{"formula": "Na3AuTe", "sg": "#129", "xc": "DFT-r2SCAN", "net magnetization [μB per atom]": 0.00}
{"formula": "Tl3NbTe4", "sg": "#217", "xc": "r2SCAN with spin-orbit coupling", "split-off energy Δ_0 at the VBM in r²SCAN [eV]": 0.398, "VB-edge spin splitting Δ_v from r2SCAN [meV]": 0.000, "r2SCAN spin splitting at the conduction band minimum [meV]": 101, "Rashba coupling strength α_R at the bottom of the conduction band in r2SCAN [eV Å]": 1.28}
{"formula": "rock-salt LuN", "xc": "DFT-PBE", "volume per atom [Å^3/atom]": 13.5, "measured": "volume 13.53 Å³/atom (diffraction)"}
{"formula": "NaTi2CO2", "sg": "#164", "xc": "DFT-r2SCAN", "electrical resistivity of a square nanowire 8 nm wide at 300 K (r2SCAN) [uOhm cm]": 28.0}
{"formula": "ordered LiGaTe1.5S0.5", "sg": "#5", "xc": "at 0 K, r2SCAN", "largest linear electro-optic coefficient at constant strain [pm/V]": 5.24, "largest n³r at constant strain [pm/V]": 83.1, "n³r^S/ε in the optimum orientation (ε ∥ applied field) [pm/V]": 9.03}
{"formula": "TlCoF3", "sg": "#123", "xc": "r2SCAN+rVV10", "calculated density [g cm⁻³]": 7.74, "formation energy ΔE_cp relative to the most competing phases [meV/atom]": 23, "cohesive energy per atom [eV atom⁻¹]": 4.14}
{"formula": "Heusler Fe2MnSi", "xc": "DFT-PBE", "formation energy from the elements [eV atom⁻¹]": -0.33}
{"formula": "C", "sg": "#166", "case": "(0001) plane strained biaxially by -2%", "xc": "GFN1-xTB (tight binding)", "volume per atom [Å^3/atom]": 8.4, "measured": "unstrained C (Fd-3m): volume 5.67 Å³/atom (293 K, diffraction)"}
{"formula": "TlPbTe2Cl2", "sg": "#99", "xc": "r2SCAN+rVV10", "calculated density [g cm⁻³]": 6.85, "formation energy ΔE_cp relative to the most competing phases [meV/atom]": 43, "cohesive energy per atom [eV atom⁻¹]": 3.00, "density of states at the Fermi level [per eV per atom]": 0.15}
{"formula": "ZrVC2", "sg": "#160", "xc": "DFT (LDA)", "average DOS within approximately ±0.2 eV of the Fermi level [states/eV per atom]": 0.647, "mean Fermi speed [10⁵ m/s]": 2.518}
{"formula": "GaN", "case": "nanosheet", "xc": "DFT-PBEsol", "electron affinity [eV]": 3.40}
{"formula": "La2NiRhO6", "sg": "#14", "case": "double counting: following, kelvin: 600", "xc": "PBEsol+DMFT at 600 K, paramagnetic", "DMFT band gap in the paramagnetic phase [eV]": 0.5, "largest dynamically screened local magnetic moment along a single axis in the paramagnetic phase (DMFT) [Bohr magnetons]": 1.8, "maximum root-mean-square z component of the instantaneous local moment in DMFT [Bohr magnetons]": 1.86}
{"formula": "CuSc(CN2)2", "sg": "R-3m", "xc": "r2SCAN+D4", "ε(0)": 10.0}
{"formula": "CsBiMn4Cl6", "sg": "#216", "xc": "r2SCAN+U+rVV10", "net magnetization [μB per atom]": 0.00}
{"formula": "SrCO3", "sg": "#155", "xc": "DFT-HSE06", "net magnetization [μB per atom]": 0.00}
{"formula": "Sc5Pt4Si6", "sg": "#71", "xc": "DFT-r2SCAN", "smallest principal plasma frequency ħω_p [eV]": 1.41, "ratio of the two largest principal plasma energies (smaller/larger)": 0.71, "⟨ε_2^inter⟩ (λ = 800–2500 nm)": 21.9}